DFT results

FePtP$_{2}$ (space group P2$_{1}$/m)
functional: PET-OMat-S (machine-learned potential)
remark: without LO-TO splitting
top optical phonon: 421 cm-1

InAlBi2 (space group Pmmn), on the lattice of InAlSb2
functional: r2SCAN meta-GGA
remark: without LO-TO splitting
top optical phonon: 241 cm-1

O′3-type Co$_{2}$Na$_{3}$SbO$_{6}$
functional: r2SCAN+U
remark: without LO-TO splitting
top optical phonon: 612 cm-1

monoclinic Cu$_{2}$SiS$_{3}$
functional: r2SCAN meta-GGA
remark: without LO-TO splitting
top optical phonon: 553 cm-1

PbO$_{2}$ (space group C2/m), uniaxial [010] strain of +1%
functional: r2SCAN meta-GGA
remark: without LO-TO splitting
top optical phonon: 636 cm-1
experiment: unstrained PbO2 (P42/mnm): highest zone-centre phonon = 653 cm⁻¹ (Raman)

Cd$_{3}$PbS$_{2}$Te$_{2}$ (space group P3m1)
functional: MACE-MPA-0 (machine-learned potential)
remark: without LO-TO splitting
top optical phonon: 219 cm-1

orthorhombic W$_{3}$Al$_{2}$O$_{12}$
functional: AM05
remark: without LO-TO splitting
top optical phonon: 1041 cm-1

Be$_{2}$Er$_{2}$GeO$_{7}$ (space group P-42$_{1}$m)
functional: r2SCAN meta-GGA
remark: without LO-TO splitting
top optical phonon: 993 cm-1

ZrHfBa$_{2}$O$_{6}$ (space group Fm-3m), -1% (001) biaxial strain
functional: r2SCAN meta-GGA
remark: without LO-TO splitting
top optical phonon: 835 cm-1

VNi2Al (space group P4/mmm), +2% biaxial strain in the (001) plane
functional: r2SCAN meta-GGA
remark: without LO-TO splitting
top optical phonon: 333 cm-1

Ba$_{2}$NiO$_{6}$H$_{6}$ (space group P2$_{1}$/c)
functional: r2SCAN+U
remark: without LO-TO splitting
top optical phonon: 3732 cm-1

Al$_{4}$Co (space group R-3m)
functional: HSE06 hybrid DFT
remark: without LO-TO splitting
top optical phonon: 353 cm-1